Experimental results

Researchers measured Li2Pt(OH)6 (Li2Pt(OH)6 type, P-31m, Z = 1) and found that its unit cell volume is 115.7 Å³, or 7.71 Å³ per atom.

Researchers measured Ag7Te4 (P6/mmm, 55 atoms per cell, diffraction) and found that its unit cell volume is 1336 Å³, or 24.29 Å³ per atom.

When CuC4N2H5S3 (P21/c, Z = 4, 293 K, diffraction) is measured, the unit cell volume is 781.2 Å³, or 13.02 Å³ per atom.

Researchers measured SiO2 (stishovite, P42/mnm, Z = 2, 298 K, X-ray diffraction) and found that its unit cell volume is 46.54 Å³, or 7.76 Å³ per atom.

Researchers measured TlI (Cmcm, Z = 4, diffraction) and found that its unit cell volume is 310.9 Å³, or 38.86 Å³ per atom.

When B5F6 (I41/a, Z = 8, diffraction) is measured, the unit cell volume is 1133 Å³, or 12.87 Å³ per atom.

When Ti2Sn (P63/mmc, 6 atoms per cell, diffraction) is measured, the unit cell volume is 106.9 Å³, or 17.81 Å³ per atom.

Researchers measured NdScO3 (Pnma, 20 atoms per cell, diffraction) and found that its unit cell volume is 257.9 Å³, or 12.90 Å³ per atom.

Researchers measured Cs3Mo2O6F3 (Cs3Fe2F9 type, P63/mmc, 28 atoms per cell) and found that its unit cell volume is 533.8 Å³, or 19.06 Å³ per atom.

When Ti2AlN (211 MAX phase, P63/mmc, Z = 2) is measured, the unit cell volume is 105.3 Å³, or 13.17 Å³ per atom.

When ThSb (NaCl type (B1), Fm-3m, Z = 4, X-ray diffraction) is measured, the unit cell volume is 252.2 Å³, or 31.52 Å³ per atom.

Researchers measured CeO2 (fluorite, Fm-3m, Z = 4, high-surface-area catalyst powder aged at 600 C) and found that its unit cell volume is 159.2 Å³, or 13.27 Å³ per atom.

Researchers measured Zr4Pd2N (Fd-3m, Z = 16, powder, X-ray diffraction) and found that its unit cell volume is 1907 Å³, or 17.02 Å³ per atom.

Researchers measured LiCdFeF6 (P-31c, Z = 2, powder X-ray diffraction) and found that its unit cell volume is 215.6 Å³, or 11.98 Å³ per atom.

Researchers measured Ba2Ca(BO2)6 (R-3, hexagonal axes, Z = 3, diffraction structure determination) and found that its unit cell volume is 786 Å³, or 12.48 Å³ per atom.

When FeO (B1, Fm-3m, 8 atoms per cell) is measured, the unit cell volume is 81.41 Å³, or 10.18 Å³ per atom.

When Fe3Sn (DO19, P63/mmc, Z = 2) is measured, the unit cell volume is 112.6 Å³, or 14.07 Å³ per atom.

When CuS (P63/mmc, 12 atoms per cell, diffraction) is measured, the unit cell volume is 203.7 Å³, or 16.97 Å³ per atom.

When YCo3 (PuNi3 type, R-3m, hexagonal axes, Z = 9) is measured, the unit cell volume is 526.5 Å³, or 14.63 Å³ per atom.

When Ni3Al (γ', Pm-3m, 4 atoms per cell) is measured, the unit cell volume is 45.5 Å³, or 11.37 Å³ per atom.

When EuGe (Cmcm, 8 atoms per cell, powder, diffraction) is measured, the unit cell volume is 217.7 Å³, or 27.22 Å³ per atom.

When MnO (cubic, Fm-3m, 8 atoms per cell) is measured, the unit cell volume is 86.94 Å³, or 10.87 Å³ per atom.

Researchers measured YOCl (PbFCl type, P4/nmm, Z = 2) and found that its unit cell volume is 100.5 Å³, or 16.75 Å³ per atom.

When HC5S3BrO (P212121, Z = 4, 293 K, diffraction) is measured, the unit cell volume is 754.1 Å³, or 17.14 Å³ per atom.